Reported measurements

CaZn2Ge2 (I4/mmm, Z = 2, diffraction) by measurement -> volume of the conventional unit cell 192.3 Å³
CsPPbS4 (Pnma, 28 atoms per cell, 293 K, diffraction) by measurement -> volume of the conventional unit cell 786.4 Å³
Cu3Mo2H2O10 (P21/c, Z = 2, diffraction) by measurement -> volume of the conventional unit cell 419.5 Å³
SrLuCuS3 (Cmcm, Z = 4, 298 K, diffraction) by measurement -> volume of the conventional unit cell 507.5 Å³
Ba3MgNb2O9 (perovskite, P-3m1, 15 atoms per cell, ceramic) by measurement -> volume of the conventional unit cell 204.8 Å³
Ca (α, fcc, Fm-3m, 4 atoms per cell, 298 K) by measurement -> volume of the conventional unit cell 171.9 Å³
Sr10F2(PO4)6 (apatite, P63/m, Z = 1) by measurement -> volume of the conventional unit cell 594.8 Å³
YbCuMo2O8 (Pbca, 96 atoms per cell, diffraction) by measurement -> volume of the conventional unit cell 1406 Å³
Sr3Si2As4 (C2/c, Z = 4, diffraction) by measurement -> volume of the conventional unit cell 964.2 Å³
BaSiO3 (P212121, Z = 4, XRD) by measurement -> volume of the conventional unit cell 319.5 Å³
CoHO2 (NaHF2 type, R-3m, hexagonal axes, 12 atoms per cell, X-ray powder diffraction) by measurement -> volume of the conventional unit cell 92.88 Å³
Cs2KDyCl6 (elpasolite (cubic K2NaAlF6 type), Fm-3m, 40 atoms per cell, powder X-ray diffraction) by measurement -> volume of the conventional unit cell 1390 Å³
Sr2SnS4 (Ama2, Z = 4, powder X-ray diffraction) by measurement -> volume of the conventional unit cell 745.1 Å³
BaPd2 (Fd-3m, Z = 8, powder) by measurement -> volume of the conventional unit cell 503 Å³
Mg2B2O5 (P21/c, Z = 4, 293 K, diffraction) by measurement -> volume of the conventional unit cell 342.5 Å³
Tl2Hg3S4 (C2/c, Z = 4, 293 K, diffraction) by measurement -> volume of the conventional unit cell 902.4 Å³
ThSiO4 (zircon, I41/amd, 24 atoms per cell) by measurement -> volume of the conventional unit cell 317.7 Å³
GeS (Pnma, 8 atoms per cell, 295 K) by measurement -> volume of the conventional unit cell 163.9 Å³
Pr2Ge5Ru3 (P4/mnc, 40 atoms per cell, 298 K, diffraction) by measurement -> volume of the conventional unit cell 710.7 Å³
Ni3Pb2S2 (shandite, R-3m, hexagonal axes, 21 atoms per cell) by measurement -> volume of the conventional unit cell 365.6 Å³
Pt3In (L1_2, Pm-3m, Z = 1) by measurement -> volume of the conventional unit cell 63.62 Å³
YbMnO3 (Pnma, 20 atoms per cell, diffraction) by measurement -> volume of the conventional unit cell 220.4 Å³
Na2TiSi4H4O13 (P4212, 48 atoms per cell, 293 K, diffraction) by measurement -> volume of the conventional unit cell 582.3 Å³
ThBe13 (fcc, Fm-3c, 112 atoms per cell) by measurement -> volume of the conventional unit cell 1113 Å³
CeSI (Pbca, 24 atoms per cell, diffraction) by measurement -> volume of the conventional unit cell 741.6 Å³
DyTiGe (P4/nmm, Z = 2, powder X-ray diffraction) by measurement -> volume of the conventional unit cell 123.3 Å³
BaTiSi3O9 (P-6c2, 28 atoms per cell) by measurement -> volume of the conventional unit cell 368.2 Å³
Si3N4 (cubic spinel (c-Si3N4), Fd-3m, 56 atoms per cell, 300 K, synchrotron x-ray powder diffraction) by measurement -> volume of the conventional unit cell 462.8 Å³
Ni3TeO6 (R3, hexagonal axes, Z = 3, 295 K, X-ray powder diffraction) by measurement -> volume of the conventional unit cell 310.7 Å³
Tl (β, cI2, Im-3m, 2 atoms per cell) by measurement -> volume of the conventional unit cell 58.5 Å³
LiMn2O4 (Fd-3m, Z = 8, diffraction) by measurement -> volume of the conventional unit cell 559.6 Å³
KCl (sylvite, rock salt, Fm-3m, Z = 4, 298 K, X-ray diffraction) by measurement -> volume of the conventional unit cell 249.2 Å³